First-principles data

trigonal IrRuMoO6 [#156]
functional: PBEsol
lattice parameter along the a axis: 3.463 Å
unit-cell edge length c: 8.268 Å
crystal density: 9.383 g cm⁻³
avg. NN distance r_NN: 2.067 Å
smallest first-neighbour distance of molybdenum: 2.089 Å
largest Mo–ligand distance in the first coordination shell: 2.136 Å

orthorhombic GeSi5 [#25], B dopant on a Si site (site 3 of 7), 10% B doping
functional: r²SCAN
lattice parameter along the a axis: 3.778 Å
unit cell dimension b: 11.31 Å
unit-cell edge length c: 5.383 Å
average bond length at the dopant site (4 nearest neighbors): 2.110 Å
relative change in volume per atom: -6.705 %

trigonal Ni2IrV2Si4 [#156]
functional: PBEsol
lattice parameter along the a axis: 3.827 Å
unit-cell edge length c: 9.986 Å
crystal density: 6.869 g cm⁻³
avg. NN distance r_NN: 2.361 Å
smallest first-neighbour distance of nickel: 2.328 Å
largest Ni–ligand distance in the first coordination shell: 2.420 Å

rhombohedral YbCsS2 [#166], As dopant on a S site, 1 of 14 replaced
functional: HSE06
lattice parameter along the a axis: 4.046 Å
unit-cell edge length c: 23.96 Å
average bond length at the dopant site (3 nearest neighbors): 2.852 Å
relative change in volume per atom: 1.408 %

tetragonal Sr4SbPBr2 [#119], at 1 GPa
functional: r²SCAN
lattice parameter along the a axis: 6.337 Å
unit-cell edge length c: 13.19 Å
crystal density: 4.157 g cm⁻³
avg. NN distance r_NN: 3.090 Å
smallest first-neighbour distance of bromine: 3.170 Å
largest Br–ligand distance in the first coordination shell: 3.390 Å

Cs2LiAlCl6 [P-3m1], Sn substituting for Al, 16.7% Sn
functional: HSE06
lattice parameter along the a axis: 7.350 Å
unit-cell edge length c: 6.151 Å
average bond length at the dopant site (6 nearest neighbors): 2.602 Å
relative change in volume per atom: 1.698 %

orthorhombic InLaO3, Y dopant on an In site, 1 of 8 replaced
functional: HSE06
lattice parameter along the a axis: 5.958 Å
unit cell dimension b: 8.281 Å
unit-cell edge length c: 5.733 Å
average bond length at the dopant site (6 nearest neighbors): 2.228 Å
relative change in volume per atom: 1.065 %

orthorhombic Ga2B2NAs3 [#38]
functional: r²SCAN
lattice parameter along the a axis: 3.468 Å
unit cell dimension b: 7.000 Å
unit-cell edge length c: 10.20 Å
crystal density: 5.361 g cm⁻³
avg. NN distance r_NN: 2.016 Å

Ga2AsSb [P1]
functional: r²SCAN
lattice parameter along the a axis: 4.179 Å
unit cell dimension b: 7.217 Å
unit-cell edge length c: 14.45 Å

orthorhombic AlTa5Si2 [#69], In dopant on an Al site, 1 of 4 replaced
functional: r²SCAN
lattice parameter along the a axis: 9.366 Å
unit cell dimension b: 9.371 Å
unit-cell edge length c: 11.93 Å
average bond length at the dopant site (10 nearest neighbors): 2.854 Å
relative change in volume per atom: 0.974 %

half-Heusler NiTiSb
functional: PBEsol
lattice parameter along the a axis: 5.872 Å
experiment: a = 5.878 Å (diffraction)

AgSnTlS3 [Cmcm]
functional: r²SCAN
lattice parameter along the a axis: 3.862 Å
unit cell dimension b: 14.13 Å
unit-cell edge length c: 10.57 Å
crystal density: 6.073 g cm⁻³
avg. NN distance r_NN: 2.528 Å
smallest first-neighbour distance of tin: 2.609 Å

Ti3Se4 [P63/m], Ge substituting for Ti, 1 in 12
functional: r²SCAN
lattice parameter along the a axis: 9.988 Å
unit-cell edge length c: 3.634 Å
average bond length at the dopant site (6 nearest neighbors): 2.710 Å
relative change in volume per atom: 3.295 %

tetragonal AlLi2BS4 [#82]
functional: r²SCAN
lattice parameter along the a axis: 5.476 Å
unit-cell edge length c: 9.263 Å

orthorhombic CaB2O4 [#66]
functional: r²SCAN
lattice parameter along the a axis: 4.055 Å
unit cell dimension b: 8.149 Å
unit-cell edge length c: 8.185 Å
crystal density: 3.087 g cm⁻³
avg. NN distance r_NN: 1.614 Å
experiment: CaB2O4 (calciborite, Pccn): density 2.885 g/cm³ (X-ray density)

CsLuS2 [P63/mmc]
functional: r²SCAN
lattice parameter along the a axis: 3.997 Å
unit-cell edge length c: 16.05 Å
crystal density: 5.564 g cm⁻³
avg. NN distance r_NN: 2.903 Å
experiment: a = 3.98 Å

hexagonal Co5NiGe3 [#193]
functional: PBEsol
lattice parameter along the a axis: 6.875 Å
unit-cell edge length c: 4.942 Å
crystal density: 9.379 g cm⁻³
avg. NN distance r_NN: 2.349 Å
smallest first-neighbour distance of germanium: 2.287 Å
largest Ge–ligand distance in the first coordination shell: 2.682 Å

V3Se4 [P-1], -0.75% uniaxial strain along [001]
functional: PBEsol
lattice parameter along the a axis: 3.324 Å
unit cell dimension b: 6.022 Å
unit-cell edge length c: 6.762 Å
crystal density: 6.556 g cm⁻³
avg. NN distance r_NN: 2.453 Å
smallest first-neighbour distance of vanadium: 2.409 Å

monoclinic SmK3As2S8 [#15]
functional: r2SCANh
lattice parameter along the a axis: 10.455 Å
unit cell dimension b: 19.010 Å
unit-cell edge length c: 8.915 Å
beta: 117.16 deg

cubic InCuPdRh [#216], Zn dopant on an In site, 12.5% Zn doping
functional: r²SCAN
lattice parameter along the a axis: 6.170 Å
average bond length at the dopant site (8 nearest neighbors): 2.600 Å
relative change in volume per atom: -1.383 %

cubic AuNi3C [#221], N dopant on a C site, 1 of 7 replaced
functional: r²SCAN
lattice parameter along the a axis: 3.809 Å
average bond length at the dopant site (6 nearest neighbors): 1.918 Å
relative change in volume per atom: -0.077 %

HfTiGe2O8 [I-4], +1.6% biaxial strain in the (001) plane
functional: r²SCAN
lattice parameter along the a axis: 4.855 Å
unit-cell edge length c: 10.24 Å
crystal density: 6.877 g cm⁻³
avg. NN distance r_NN: 1.839 Å
smallest first-neighbour distance of hafnium: 2.116 Å
largest Hf–ligand distance in the first coordination shell: 2.242 Å

AlV2C MAX phase, (11-20)-plane biaxial strain: -1.6%
functional: r²SCAN
lattice parameter along the a axis: 2.859 Å
unit-cell edge length c: 12.91 Å
crystal density: 5.055 g cm⁻³
avg. NN distance r_NN: 2.165 Å
smallest first-neighbour distance of vanadium: 1.992 Å
largest V–ligand distance in the first coordination shell: 2.011 Å
experiment: unstrained AlV2C (211 MAX phase, P63/mmc): a = 2.914, c = 13.19 Å; unstrained AlV2C (P63/mmc): density 4.87 g/cm³ (theoretical density from lattice parameters)

monoclinic ZnCd4Se3STe [#5], 20% unlike-species pairs, Imm2 ordering
functional: HSE06
lattice parameter along the a axis: 6.076 Å
unit cell dimension b: 30.53 Å
unit-cell edge length c: 4.296 Å
crystal density: 5.373 g cm⁻³
avg. NN distance r_NN: 2.602 Å

tetragonal AlNaSi [#129], (001)-plane biaxial strain: -1%
functional: PBEsol
lattice parameter along the a axis: 4.063 Å
unit-cell edge length c: 7.336 Å
crystal density: 2.141 g cm⁻³
avg. NN distance r_NN: 2.729 Å
smallest first-neighbour distance of sodium: 3.085 Å
largest Na–ligand distance in the first coordination shell: 3.501 Å
experiment: unstrained AlNaSi (tetragonal anti-PbFCl type, P4/nmm): a = 4.125, c = 7.368 Å (single crystal, single-crystal X-ray diffraction)

Ruddlesden-Popper TiSr2O4
functional: LAK
lattice parameter along the a axis: 3.915 Å
unit-cell edge length c: 12.716 Å
experiment: a = 3.886, c = 12.597 Å (K2NiF4 type)

cubic RhAsS [#198]
functional: r²SCAN
lattice parameter along the a axis: 5.808 Å
crystal density: 7.115 g cm⁻³
avg. NN distance r_NN: 2.337 Å
shortest nearest-neighbor distance: 2.296 Å
experiment: RhAsS (pyrite-type derivative): density 7.22 g/cm³ (298 K, X-ray density)

orthorhombic Cu2GeSe3 [#36], (010)-plane biaxial strain: -0.5%
functional: HSE06
lattice parameter along the a axis: 11.75 Å
unit cell dimension b: 6.870 Å
unit-cell edge length c: 6.472 Å
crystal density: 5.552 g cm⁻³
avg. NN distance r_NN: 2.377 Å
smallest first-neighbour distance of copper: 2.413 Å
experiment: unstrained Cu2GeSe3 (tetragonal): density 5.57 g/cm³ (300 K)

hexagonal In3Lu5 [#193]
functional: LDA
lattice parameter along the a axis: 8.645 Å
unit-cell edge length c: 6.141 Å

orthorhombic AlRuTi [#38], uniaxial strain ∥ [001]: +1.5%
functional: r²SCAN
lattice parameter along the a axis: 7.958 Å
unit cell dimension b: 5.199 Å
unit-cell edge length c: 8.950 Å
crystal density: 6.311 g cm⁻³
avg. NN distance r_NN: 2.580 Å
smallest first-neighbour distance of titanium: 2.673 Å

trigonal Ga2Pt2ScCa [#164]
functional: r²SCAN
lattice parameter along the a axis: 4.371 Å
unit-cell edge length c: 7.011 Å
crystal density: 8.797 g cm⁻³
avg. NN distance r_NN: 2.706 Å
shortest nearest-neighbor distance: 2.524 Å

α-BeO
functional: r2SCAN+rVV10
lattice parameter along the a axis: 2.687 Å
unit-cell edge length c: 4.364 Å
experiment: a = 2.698, c = 4.376 Å (wurtzite)